Simulation summary

At the r2SCAN+rVV10 level, rhombohedral CrGeS3 [R-3] shows an energy separation to the next valence band of the same spin of 0.16 eV.
According to strained cells' levels (r2SCAN, without spin-orbit coupling), tetragonal cadmium silicon phosphide [I-42d] has a hole deformation potential of 1.0 eV.
At the DFT (r2SCAN) level, LaCoSn3 [I4mm] shows a bare Drude plasma energy of 3.04 eV, a lowest unscreened intraband plasma energy over electric-field directions of 2.97 eV, a position of the lowest plasmon resonance of 13.68 eV, a quasi-static Q_LSPR (−ε_1/ε_2) at 633 nm of 0.06, an opaque-surface solar absorptance α_sol of 43 % and a luminous transmittance of a 10 nm thick film of 22 %.
At the DFT (r2SCAN) level, neutral antisite Pb on the Te sublattice in rock-salt lead(II) telluride [Fm-3m] (32-atom simulation cell, Te-rich chemical potentials) (remark: doubtful) shows an E_f of 3.24 eV.
At the DFT (r2SCAN) level, orthorhombic YGaAl [Pnma] shows an yttrium electric field gradient (V_zz) of -0.99 ×10²¹ V/m², a η_Q(Y) of 0.17, a gallium electric field gradient (V_zz) of 5.48 ×10²¹ V/m², a η_Q(Ga) of 0.16, an abs(C_Q) for Ga of 22.7 MHz and a highest NQR transition frequency for Ga of 11.4 MHz.
At the r2SCAN+U shifted to the HSE06 gap level, rhombohedral CeV3(BO3)4 [R32] shows a refractive index n (λ → ∞) of 1.86, an ion-clamped dielectric constant of 3.48, an index of refraction n for 589 nm light of 1.90, a static electronic birefringence of 0.066, a birefringence value (Δn) at λ = 589 nm of 0.066 and an Abbe number of 36.
According to r2SCAN shifted to the HSE06 gap, tetragonal TlHF2 [I4/mcm] has an ordinary refractive index at 589 nm of 1.78 and a c-axis refractive index at 589 nm of 1.82.
At the DFT (r2SCAN) level, LiAuSb [F-43m] shows an average volume of lithium atoms by Bader partitioning of 3.8 Å³, an average volume of gold atoms by Bader partitioning of 30.4 Å³ and an average volume of antimony atoms by Bader partitioning of 30.6 Å³.
At the PET-OMAD-S (machine-learned potential) level, monoclinic CaPtGe [P2_1/c] shows a mean atomic volume of 20.0 Å³/atom. When CaPtGe (Pnma) is measured, the volume is 19.59 Å³/atom (diffraction).
At the DFT (r2SCAN) level, Ta4CoP [P4/mcc] shows a total e–ph coupling constant of 0.38, a share of the total EPC constant due to the three lowest-frequency phonon branches of 12 %, a superconducting critical temperature T_c of 0.20 K, an anisotropic superconducting transition temperature of 0.17 K, a McMillan T_c of 0.23 K and a critical temperature T_c estimated with the Allen–Dynes equation of 0.23 K.
At the r2SCAN+rVV10 level, CsCu2Sc3Te6 [C2/m] shows a 5s orbital population per Te atom (occupied states) of 1.8, a band center ε_5s − E_VBM of occupied Te states of -11.46 eV, a 5p orbital population per Te atom (occupied states) of 4.7 and a band center ε_5p − E_VBM of occupied Te states of -2.99 eV.
According to r2SCAN+rVV10, alpha-Hg3S2Cl2 [I213] has an average volume of mercury atoms by Bader partitioning of 22.7 Å³, an average volume of sulfur atoms by Bader partitioning of 27.1 Å³ and an average volume of chlorine atoms by Bader partitioning of 28.2 Å³.
According to r2SCAN+rVV10, trigonal Ra6BaPt2Te2 [P-3m1] (spin-restricted) has a formation energy of -1.02 eV atom⁻¹.
According to PBEsol with spin–orbit coupling, hexagonal ditungsten nitride [P6_3/mmc] has a transition temperature T_c calculated with μ* set to 0.10 of 2.4 K and a transition temperature T_c calculated with μ* set to 0.16 of 0.67 K.
According to r2SCAN+rVV10, a RbPrSe2(10-11) [R-3m]/MgGeN2(100) [Pna2_1] stack has a W_sep of 0.70 J/m², a shortest interatomic distance across the interface of 2.46 Å and a dipole-induced potential shift at the interface of -0.57 eV.
At the r2SCAN with spin–orbit coupling level, orthorhombic Rb2LiLuSb2 [Ibam] shows a spin-splitting energy ΔE (VB) of 0.00 meV, an α (VB spin splitting) of 0.00 eV Å, an energy separation of the spin-split conduction bands of 0.00 meV and a conduction-band spin-splitting coefficient α of 0.00 eV Å.
At the r2SCAN+rVV10 level, monoclinic Ba3NSe [C2/c] shows a number of interstitial electrons per formula unit of 0.22.
According to DFT (r2SCAN), orthorhombic VCr2Ir5 [Immm] has a vanadium electric field gradient (V_zz) of 0.27 ×10²¹ V/m².
At the DFT (r2SCAN) level, monoclinic magnesium dimolybdate [P2_1] (remark: signs depend on the cell's orientation) shows a nonlinear optical coefficient d16 of 1.24 pm/V, a nonlinear optical coefficient d22 of 0.53 pm/V, a nonlinear optical coefficient d14 of -0.35 pm/V and a nonlinear optical coefficient d23 of 0.04 pm/V.
At the DFT (PBEsol) level, monoclinic Ra2SrWO6 [C2/m] shows an effective mass of electrons of 0.70 m_0.
According to DFT (r2SCAN), rhombohedral barium orthoarsenate [R-3m] has a bulk modulus B_0 of 78 GPa.
At the DFT (r2SCAN) level, Hf3Mn2Co [Pmmm] (remark: metallic, and in good metals electrons carry most of the heat) shows a Pugh's ratio B/G of 1.84, a longitudinal acoustic velocity of 4.33 km/s, a transverse sound velocity of 2.43 km/s, a mean sound speed of 2.71 km/s, a Θ_D of 318 K and a minimal lattice thermal conductivity (k_min) of 0.80 W/(m·K).
According to r2SCAN+rVV10, from the Fermi surface, cubic KSb2O4 [Fd-3m] has an average plasma frequency of 0.50 eV.
According to r2SCAN+U, spinel Ni3O4 has a modulus of elasticity in shear of 65.6 GPa, a Young's modulus of 177 GPa, a Poisson's ratio of 0.35, a crystallographic density D_x of 5.84 g/cc, a bulk modulus of 197 GPa and a universal anisotropic index of 0.52.